Crystal & Symmetry & System & Theory & Remark & Result & lab value \\
\hline
L12 Rh$_{3}$Ta & Pm-3m, No. 221 & - & r2SCAN, harmonic & - & ratio of the lowest phonon gap's upper edge to its lower (1 if there is no gap) by r2SCAN 1; zero-point energy by r2SCAN 30.9 meV per atom; vibrational entropy at 298 K by r2SCAN 128.8 J/(mol K) & - \\
AlPSe$_{2}$S$_{2}$ & C2, No. 5 & - & r2SCAN+rVV10, harmonic & relaxed again to a c axis 19% shorter than its try's & ratio of the lowest phonon gap's upper edge to its lower (1 if there is no gap) by r2SCAN 1.17; zero-point energy by r2SCAN 45.9 meV per atom; vibrational entropy at 298 K by r2SCAN 184.8 J/(mol K) & - \\
NbB$_{6}$ & R-3m, No. 166 & - & r2SCAN, harmonic & - & ratio of the lowest phonon gap's upper edge to its lower (1 if there is no gap) by r2SCAN 1.01; zero-point energy by r2SCAN 108.8 meV per atom; vibrational entropy at 298 K by r2SCAN 62.3 J/(mol K) & - \\
Sc$_{4}$SbTe$_{3}$ & P6$_{3}$/mmc, No. 194 & element: Te & r2SCAN+rVV10, harmonic & - & ratio of the lowest phonon gap's upper edge to its lower (1 if there is no gap) by r2SCAN 1.24; zero-point energy by r2SCAN 27.8 meV per atom; vibrational entropy at 298 K by r2SCAN 288.0 J/(mol K); mean frequency of Te's vibrations by r2SCAN 114 cm⁻¹; mean force constant of Te by r2SCAN 112 N/m; root-mean-square displacement of Te along one axis at 0 K by r2SCAN 0.0365 Å & - \\
GeI$_{2}$ & R-3m, No. 166 & - & r2SCAN+rVV10, harmonic & - & ratio of the lowest phonon gap's upper edge to its lower (1 if there is no gap) by r2SCAN 1; zero-point energy by r2SCAN 15.0 meV per atom; vibrational entropy at 298 K by r2SCAN 153.6 J/(mol K) & GeI2 (P-3m1): standard entropy = 32 cal/(mol K) (298.15 K) \\
Nb3B2 & P4/mbm & element: Nb & r2SCAN, harmonic & - & ratio of the lowest phonon gap's upper edge to its lower (1 if there is no gap) by r2SCAN 1.6; zero-point energy by r2SCAN 64.2 meV per atom; vibrational entropy at 298 K by r2SCAN 90.5 J/(mol K); mean frequency of Nb's vibrations by r2SCAN 225 cm⁻¹; mean force constant of Nb by r2SCAN 295 N/m; root-mean-square displacement of Nb along one axis at 0 K by r2SCAN 0.0294 Å & - \\
double perovskite TaYSr$_{2}$O$_{6}$ & - & - & r2SCAN, harmonic & - & ratio of the lowest phonon gap's upper edge to its lower (1 if there is no gap) by r2SCAN 1.11; zero-point energy by r2SCAN 55.9 meV per atom; vibrational entropy at 298 K by r2SCAN 236 J/(mol K) & - \\
Mg$_{2}$SeS & P-4m2, No. 115 & - & r2SCAN, harmonic & - & ratio of the lowest phonon gap's upper edge to its lower (1 if there is no gap) by r2SCAN 1.16; zero-point energy by r2SCAN 40.8 meV per atom; vibrational entropy at 298 K by r2SCAN 114.4 J/(mol K) & - \\
Al$_{2}$Co$_{7}$Fe$_{2}$B$_{8}$ & Immm, No. 71 & - & r2SCAN, harmonic & - & ratio of the lowest phonon gap's upper edge to its lower (1 if there is no gap) by r2SCAN 1.07; zero-point energy by r2SCAN 73.5 meV per atom; vibrational entropy at 298 K by r2SCAN 304 J/(mol K); harmonic heat capacity per volume at 298 K by r2SCAN 3.58 MJ/(m³·K) & - \\
Ti$_{5}$N$_{7}$ & P4/mmm, No. 123 & - & r2SCAN, harmonic & - & ratio of the lowest phonon gap's upper edge to its lower (1 if there is no gap) by r2SCAN 1.07; zero-point energy by r2SCAN 77.9 meV per atom; vibrational entropy at 298 K by r2SCAN 190 J/(mol K) & - \\
HgNa$_{3}$F$_{7}$ & P1, No. 1 & - & r2SCAN, harmonic & - & ratio of the lowest phonon gap's upper edge to its lower (1 if there is no gap) by r2SCAN 1.03; zero-point energy by r2SCAN 39.5 meV per atom; vibrational entropy at 298 K by r2SCAN 341 J/(mol K); harmonic heat capacity per volume at 298 K by r2SCAN 2.168 MJ/(m³·K) & - \\
Zr$_{6}$CO$_{2}$ & P-31m, No. 162 & - & r2SCAN, harmonic & - & ratio of the lowest phonon gap's upper edge to its lower (1 if there is no gap) by r2SCAN 1.34; zero-point energy by r2SCAN 45.8 meV per atom; vibrational entropy at 298 K by r2SCAN 234.0 J/(mol K) & - \\
AlCuGeSiP$_{4}$ & I-4, No. 82 & - & r2SCAN, harmonic & - & ratio of the lowest phonon gap's upper edge to its lower (1 if there is no gap) by r2SCAN 1.08; zero-point energy by r2SCAN 53.1 meV per atom; vibrational entropy at 298 K by r2SCAN 180.8 J/(mol K) & - \\
α-AlLiO$_{2}$ & R-3m, No. 166 & - & r2SCAN, harmonic & - & ratio of the lowest phonon gap's upper edge to its lower (1 if there is no gap) by r2SCAN 1; zero-point energy by r2SCAN 85.3 meV per atom; vibrational entropy at 298 K by r2SCAN 46.0 J/(mol K) & AlLiO2 (phase not stated): standard entropy = 53.3 J/(mol K) (298 K) \\
Ga$_{4}$GeSb$_{2}$Te & I-42m, No. 121 & - & r2SCAN+rVV10, harmonic & - & ratio of the lowest phonon gap's upper edge to its lower (1 if there is no gap) by r2SCAN 1.07; zero-point energy by r2SCAN 27.9 meV per atom; vibrational entropy at 298 K by r2SCAN 300.0 J/(mol K) & - \\
Ti2InC & P63/mmc & element: In & r2SCAN, harmonic & - & ratio of the lowest phonon gap's upper edge to its lower (1 if there is no gap) by r2SCAN 1.05; zero-point energy by r2SCAN 58.2 meV per atom; vibrational entropy at 298 K by r2SCAN 89.6 J/(mol K); mean frequency of In's vibrations by r2SCAN 116 cm⁻¹; mean force constant of In by r2SCAN 98 N/m; root-mean-square displacement of In along one axis at 0 K by r2SCAN 0.0371 Å & - \\
GdY$_{2}$Sc$_{3}$O$_{12}$ & Cm, No. 8 & - & harmonic phonons (r2SCAN, with PBEsol's Born charges) & - & ratio of the lowest phonon gap's upper edge to its lower (1 if there is no gap) by r2SCAN 1.46; zero-point energy by r2SCAN 67.4 meV per atom; vibrational entropy at 298 K by r2SCAN 319 J/(mol K); harmonic heat capacity at 298 K by r2SCAN 346 J/(mol K) & - \\
Sr2Pd2Cd & Immm & - & r2SCAN, harmonic & - & ratio of the lowest phonon gap's upper edge to its lower (1 if there is no gap) by r2SCAN 1; zero-point energy by r2SCAN 17.9 meV per atom; vibrational entropy at 298 K by r2SCAN 229.0 J/(mol K) & - \\
TaNbC2 & R-3m & - & r2SCAN, harmonic & - & ratio of the lowest phonon gap's upper edge to its lower (1 if there is no gap) by r2SCAN 2.32; zero-point energy by r2SCAN 69.7 meV per atom; vibrational entropy at 298 K by r2SCAN 78.4 J/(mol K) & - \\
Cr3Si-type Nb$_{3}$Sb & - & - & r2SCAN, harmonic & - & ratio of the lowest phonon gap's upper edge to its lower (1 if there is no gap) by r2SCAN 1; zero-point energy by r2SCAN 31.7 meV per atom; vibrational entropy at 298 K by r2SCAN 126.4 J/(mol K) & - \\
Ga$_{3}$OCl$_{5}$ & P-1, No. 2 & - & r2SCAN+rVV10, harmonic & - & ratio of the lowest phonon gap's upper edge to its lower (1 if there is no gap) by r2SCAN 1.07; zero-point energy by r2SCAN 37.2 meV per atom; vibrational entropy at 298 K by r2SCAN 333.0 J/(mol K) & - \\
NpBi$_{6}$O$_{12}$ & R-3, No. 148 & - & harmonic phonons (r2SCAN+rVV10, with PBEsol+U's Born charges) & - & ratio of the lowest phonon gap's upper edge to its lower (1 if there is no gap) by r2SCAN 1.03; zero-point energy by r2SCAN 47.9 meV per atom; vibrational entropy at 298 K by r2SCAN 532 J/(mol K); harmonic heat capacity at 298 K by r2SCAN 405 J/(mol K) & - \\
ScTe3 & Cmcm & - & r2SCAN+rVV10, harmonic & - & ratio of the lowest phonon gap's upper edge to its lower (1 if there is no gap) by r2SCAN 1; zero-point energy by r2SCAN 20.2 meV per atom; vibrational entropy at 298 K by r2SCAN 174.4 J/(mol K) & - \\
TiW4Si3 & I4/mcm & - & r2SCAN, harmonic & - & ratio of the lowest phonon gap's upper edge to its lower (1 if there is no gap) by r2SCAN 1.05; zero-point energy by r2SCAN 44.1 meV per atom; vibrational entropy at 298 K by r2SCAN 215.2 J/(mol K) & - \\
Th$_{2}$BiLaO$_{4}$ & P4/nmm, No. 129 & - & r2SCAN, harmonic & - & ratio of the lowest phonon gap's upper edge to its lower (1 if there is no gap) by r2SCAN 1; zero-point energy by r2SCAN 44.3 meV per atom; vibrational entropy at 298 K by r2SCAN 232.8 J/(mol K) & - \\
CdIn2SiAs4 & I-42m & - & r2SCAN, harmonic & - & ratio of the lowest phonon gap's upper edge to its lower (1 if there is no gap) by r2SCAN 1.53; zero-point energy by r2SCAN 31.6 meV per atom; vibrational entropy at 298 K by r2SCAN 286.4 J/(mol K) & - \\
Ti8O13 & C2/m & - & r2SCAN, harmonic & - & ratio of the lowest phonon gap's upper edge to its lower (1 if there is no gap) by r2SCAN 1; zero-point energy by r2SCAN 68.8 meV per atom; vibrational entropy at 298 K by r2SCAN 344 J/(mol K) & - \\
VGdO$_{4}$ & I4$_{1}$/amd, No. 141 & - & harmonic phonons (r2SCAN, with PBEsol+U's Born charges) & - & ratio of the lowest phonon gap's upper edge to its lower (1 if there is no gap) by r2SCAN 1.52; zero-point energy by r2SCAN 70.4 meV per atom; vibrational entropy at 298 K by r2SCAN 123.6 J/(mol K); harmonic heat capacity at 298 K by r2SCAN 111.6 J/(mol K) & VGdO4 (zircon type, I41/amd): heat capacity = 136.27 J/(mol K) (single crystal, 330 K, Nd-doped) \\
TaW7 & P4/mmm & - & r2SCAN, harmonic & - & ratio of the lowest phonon gap's upper edge to its lower (1 if there is no gap) by r2SCAN 1; zero-point energy by r2SCAN 30.6 meV per atom; vibrational entropy at 298 K by r2SCAN 257.6 J/(mol K) & - \\
VRu$_{2}$Si & Fm-3m, No. 225 & - & r2SCAN, harmonic & - & ratio of the lowest phonon gap's upper edge to its lower (1 if there is no gap) by r2SCAN 1.03; zero-point energy by r2SCAN 43.1 meV per atom; vibrational entropy at 298 K by r2SCAN 99.2 J/(mol K) & - \\
DyVO4 & I41/a & - & r2SCAN, harmonic & - & ratio of the lowest phonon gap's upper edge to its lower (1 if there is no gap) by r2SCAN 1.44; zero-point energy by r2SCAN 71.9 meV per atom; vibrational entropy at 298 K by r2SCAN 114.0 J/(mol K) & DyVO4 (I41/amd): standard entropy = 148.3 J/(mol K) (298.15 K, adiabatic calorimetry) \\
Be$_{2}$BaN$_{2}$ & I4/mcm, No. 140 & - & r2SCAN+rVV10, harmonic & - & ratio of the lowest phonon gap's upper edge to its lower (1 if there is no gap) by r2SCAN 1.03; zero-point energy by r2SCAN 90.6 meV per atom; vibrational entropy at 298 K by r2SCAN 84.0 J/(mol K) & - \\